r2SCAN+rVV10 predicts that PaSc2Na2Se6 (space group C2/m, No. 12) has an average QTAIM atomic volume of Na of 9.5 Å^3, an average QTAIM atomic volume of Sc of 10.9 Å^3, an average QTAIM atomic volume of Pa of 20.9 Å^3 and an average QTAIM atomic volume of Se of 36.8 Å^3. PBEsol+DMFT at 600 K with a fixed double counting predicts that AlCoFe4 (space group P4/mmm, No. 123) has a smaller of the magnetic-ion shares of the valence and conduction band edge states in DMFT, taken as 0 when no gap exists or a wide band sets it of 0.00 % and a site-averaged persistent magnetic moment μ_Fe in DMFT of 1.62 μ_B. r²SCAN gives Al4Si (space group I4/m, No. 87) a volume per atom of 15 Å³/atom. HSE predicts that Be4CsP3 (space group P4/mmm, No. 123) (under 8 GPa pressure) has a relative volume change of -10.83 %. r²SCAN gives Zn8PdIr2 (space group Cmmm, No. 65) an Ir 5d projected DOS at the Fermi level (states/eV per Ir atom) of 0.68, a Pd 4d projected DOS at the Fermi level (states/eV per Pd atom) of 0.13 and a Zn 3d projected DOS at the Fermi level (states/eV per Zn atom) of 0.010. DFT-LDA predicts that the (11-20) GaIrCaBa surface (space group R3m, No. 160) (thickness t = 6.5 Å) has a work function of 2.1 eV. r2SCAN+rVV10 predicts that Fd-3m TiW(111) [bcc (111)] on Pm-3m SrMg(111) has a W_sep of 2.65 J m-2, a shortest nearest-neighbour distance across the interface of 2.63 Å and a ΔΦ (TiW relative to SrMg) of 1.47 eV. r2SCAN with HSE06 band edges predicts that a vacancy on the N sublattice (V(N)) in WMg3N4 (space group Pmn21, No. 31) (site 2a: 0 0.14 0.6) (remark: further charges may be stable) has a number of singly occupied orbitals in the +2 charge state of 1, a number of singly occupied orbitals in the +1 charge state of 0.00, a number of singly occupied orbitals in the 0 charge state of 1, a number of singly occupied orbitals in the -1 charge state of 2 and a number of singly occupied orbitals in the -2 charge state of 1. r2SCAN+rVV10 gives ScAl3N4(010) (Cm) on Pt(111) (Fm-3m) (remark: this method missed its lab check) a film's static dielectric constant along the surface normal of 9.18. r²SCAN gives InS (indium monosulfide) (space group I4/mcm, No. 140) a volume per atom of 26 Å³/atom. In the lab, InS (Pnnm) shows a volume of 23.29 Å³/atom (diffraction). HSE predicts that FeFr3F6 (space group Fm-3m, No. 225) has a calculated band-gap energy of 5.3 eV. r²SCAN predicts that SnZnAg2Cl6 (space group R3, No. 146) has a formation energy from the elements of -1.0 eV per atom. r²SCAN predicts that LaYNi (space group P21/m) has an abs. cross section per particle volume (small sphere in water, 400–700 nm) of 18 μm²/μm³ and an abs. cross section per particle volume (small sphere in water, 700–1350 nm) of 5.4 μm²/μm³. mBEEF gives Ga3Sc5N8 (space group C222, No. 21) (remark: doubtful: it includes the strain energy of another functional's geometry) a total energy with respect to the P2/m-ordered phase of 9.384 meV atom⁻¹. HSE12 predicts that an isolated sheet of LaFI2 (parallel bilayer, I-on-La stacking) has an EA of 3.3 eV. r²SCAN predicts that Sc2CaSe3 (space group Immm, No. 71) has an unscreened Drude ħω_p of 4.33 eV, an unscreened plasma energy (minimum over polarisation directions) of 3.79 eV, a lowest plasmon energy ħω_pl of 2.03 eV, a width of the transparent region above the plasmon frequency of 0.00 eV, a LSPR quality factor −ε′/ε″ (λ = 633 nm) of 0.11 and a fraction of incident sunlight absorbed by an opaque specimen of 53 %. WC gives SnNiAu (space group P4/nmm, No. 129) (remark: doubtful: it includes the strain energy of another functional's geometry) a formation energy from the elements of -0.2 eV per atom. r²SCAN predicts that NbTiB2 (space group Amm2, No. 38) has a volume per atom of 11 Å³/atom. r2SCAN+rVV10 predicts that InRbTe (space group Cmcm, No. 63) has an abs. cross section per particle volume (small sphere in water, 400–700 nm) of 6.1 μm²/μm³ and an abs. cross section per particle volume (small sphere in water, 700–1350 nm) of 8.5 μm²/μm³. r²SCAN predicts that Bi2PtFeHf2 (space group I-42d, No. 122) has a vibrational Helmholtz energy A_vib at 50 K of 25 meV atom⁻¹, a vibrational Helmholtz energy A_vib at 100 K of 20 meV atom⁻¹, a vibrational Helmholtz energy A_vib at 200 K of -4 meV atom⁻¹, a vibrational Helmholtz energy A_vib at 298 K of -38 meV atom⁻¹, a vibrational Helmholtz energy A_vib at 600 K of -187 meV atom⁻¹ and a vibrational Helmholtz energy A_vib at 1000 K of -445 meV atom⁻¹. r2SCAN+rVV10 gives the (201) AlSr3As3 surface (space group Cmce, No. 64) (outermost layer Sr, subsurface As, Sr, As, Al, Sr, As and Sr) an isotropic surface stress f (tensile positive) of 0.5 N/m. r²SCAN gives ZrRh4Ga3 (space group R-3m) (+2% biaxial strain in the (0001) plane) a DOS within ~0.2 eV of EF of 0.574 states/eV per atom, a total energy per atom referenced to zero strain of 10.26 meV atom⁻¹ and an average in-plane stress (σxx + σyy)/2 (tensile > 0) of 5.757 GPa. r2SCAN+rVV10 gives YP(100) (Fm-3m) on CdS(110) (F-43m) a shortest nearest-neighbour distance across the interface of 2.61 Å and a dipole potential step across the interface of -1.21 eV. MACE-MPA-0 (machine-learned potential) gives Al5IrCoTa (space group Pmm2, No. 25) (remark: without LO-TO splitting) a top zone-centre optical mode of 364 1/cm. r2SCAN+U gives Al3Fe5Ca8O20 (space group P1, No. 1) a volume per atom of 12 Å³/atom. r2SCAN+rVV10 predicts that amorphous Sn52In48 oxide (remark: a learned potential made the glass; this method failed its lab check; its conductivities tend to be low) has an Allen-Feldman thermal conductivity at room temperature of 0.798 W/(m K) and a heat diffusivity at room temperature of 0.325 mm²/s. r²SCAN predicts that MnCo5 (space group P-62m) has a ρλ figure of merit along the worst transport axis of 9.77 ×10⁻¹⁶ Ω m² and a degree of transport spin polarisation of 69 %. r²SCAN gives the (321) AlPd6Y12 surface (space group Im-3, No. 204) a work function of 3.3 eV. GGA-PBEsol predicts that TaIr3 (space group I4/mmm) (remark: without LO-TO splitting) has a top zone-centre optical mode of 190 1/cm. r²SCAN predicts that Ti3Mo2Pt (space group P4/mmm) has a formation energy from the elements of -0.4 eV per atom. r²SCAN predicts that KFeHfS3 (space group P21/m) has a cohesive energy with SOC of 4.80 eV per atom. r²SCAN predicts that CaPtGeO6 (space group P-31c) (at 600 K) has a median group speed of heat-carrying modes in the direction of best heat conduction of 2.4 km/s and a median lifetime of heat-carrying phonons along the direction of highest thermal conductivity of 5.2 ps.